C₁₀H₁₂N₂O₁₁S₂U in P-1 / r2SCAN+rVV10 / calculated bandgap energy: 2.47 eV
BaNi₃Si₂ (barium nickel silicide) in P6₃/mmc / HSE06 hybrid DFT / calculated bandgap energy: 0.00 eV
CaMgBiI in R-3m / HSE06+D3 / calculated bandgap energy: 1.93 eV
SrFeO2Cl in C2/m, (010) surface, 7.8 Å film / HSE06 hybrid DFT (remark: not the ground state) / calculated bandgap energy: 2.85 eV
C13H11NO5 in P-1 / HSE06 hybrid DFT / calculated bandgap energy: 3.03 eV
ZnRbPS₄ in P2₁/m / HSE06 hybrid DFT / calculated bandgap energy: 3.21 eV
Be₂CoF₆ (beryllium cobalt fluoride) in C2/c / HSE06 hybrid DFT / calculated bandgap energy: 5.31 eV
MgTe₂O₅ in Pbcn / DFT (PBEsol) / calculated bandgap energy: 2.31 eV
VRu3 in Pm-3m, on the lattice of VCo3 / r2SCAN+SOC / calculated bandgap energy: 0.00 eV
BeS₀.₄₉₂Se₀.₅₀₈ in F-43m, statistically disordered mixed crystal / HSE06 hybrid DFT / calculated bandgap energy: 3.65 eV
Ca₂MoO₅ (calcium molybdenum oxide) in C2, pressurized to 6 GPa / HSE06 hybrid DFT / calculated bandgap energy: 4.50 eV
KAg2ZnF5 in Immm / HSE06 hybrid DFT / calculated bandgap energy: 3.41 eV
Ba₄NiOs₂O₁₂ (barium nickel osmium oxide) in R-3m / HSE06 hybrid DFT / calculated bandgap energy: 0.78 eV
GaIn₃As₂BiSb in Cm / DFT (PBEsol) / calculated bandgap energy: 0.00 eV
silver aluminum sulfide in Pna2₁ / r2SCAN+D4 / calculated bandgap energy: 2.71 eV; vs measured: AgAlS2 (I-42d): band gap = 3.13 eV (single crystal, room-temperature gap)
NdLa₃Si₄O₅N₆ in P2₁3 / HSE06 hybrid DFT (remark: 4f levels left out) / calculated bandgap energy: 4.77 eV
TaNi2Sb2 in Pnma / r2SCAN+rVV10 / calculated bandgap energy: 0.00 eV
GeRuO₄ in I4₁md / r2SCAN meta-GGA / calculated bandgap energy: 0.50 eV
InGeTe₃ in P2₁/m / DFT (PBEsol) / calculated bandgap energy: 0.00 eV
CeAsSe in Pnma / r2SCAN meta-GGA / calculated bandgap energy: 0.00 eV
V-Pt compound V₂Pt₃ in Immm, -3% equibiaxial strain in (100) / AM05 / calculated bandgap energy: 0.00 eV
Bi2ScSbTe6 in Pm / r2SCAN+SOC (remark: doubtful: the gap is so narrow that the bands may be crossed or inverted) / calculated bandgap energy: 0.06 eV
Zn₂In₂S₅ (zinc indium sulfide) in R3m / vdW-DF3-opt2 / calculated bandgap energy: 0.06 eV; vs measured: band gap = 2.7 eV (IIIa, 300 K, direct, E perpendicular to c, absorption)
NaCu2NbS4 in Ama2 / r2SCAN meta-GGA / calculated bandgap energy: 1.93 eV